hexagonal LaZnSi (P-6m2), +1% biaxial strain parallel to (0001); DFT-r2SCAN (remark: without LO-TO splitting); top optical phonon: 305 cm-1
monoclinic BaSbO3 (C2/m), same cell size and shape as BaBiO3; MACE-MPA-0 (machine-learned potential) (remark: without LO-TO splitting); top optical phonon: 553 cm-1; vs expt.: unstrained BaSbO3 (breathing-distorted cubic perovskite, Fm-3m): highest zone-centre phonon = 672 cm⁻¹ (powder, Raman scattering)
AgCuSn2S4 (Fmm2); DFT-r2SCAN (remark: has imaginary modes; without LO-TO splitting); top optical phonon: 282 cm-1
tetragonal CuAlSnSe4 (I-4), -2% biaxial strain parallel to (001); DFT (LDA) (remark: without LO-TO splitting); top optical phonon: 367 cm-1
monoclinic ordered ScTa0.1Nb0.9O4 (C2); DFT-r2SCAN (remark: without LO-TO splitting); top optical phonon: 828 cm-1
rhombohedral AgIn(SO4)2 (R-3); DFT-r2SCAN (remark: has imaginary modes; without LO-TO splitting); top optical phonon: 1263 cm-1
tetragonal DyPt2Ge2 (P4/nmm); DFT-r2SCAN (remark: has imaginary modes; without LO-TO splitting); top optical phonon: 262 cm-1
rhombohedral SrCoF6 (R-3); r²SCAN+U (remark: has imaginary modes; without LO-TO splitting); top optical phonon: 627 cm-1